We ran r²SCAN on ZrCoGe (P4/nmm) and found that its incompressibility is 131 GPa.
We ran r²SCAN on Ta₃NiB₅ (P6̄2m) and found that its crystal density is 12.31 g cm⁻³, its energy of cohesion is 7.32 eV per atom and its density of states at the Fermi energy is 0.117 per eV per atom.
We ran r²SCAN on La₂NiIr₂ (Immm) and found that its absorptive part of the interband relative permittivity at 3 eV is 14 and its absorptive part of the interband relative permittivity at 5 eV is 9.1.
When copper germanium sulfide (Cu₂GeS₃) (Cmc2₁) is calculated with optB88-vdW, the theoretical smallest direct gap is 0.419 eV. Experiment gives Cu2GeS3 (Cc) a band gap of 1.59 eV (exciton photoluminescence).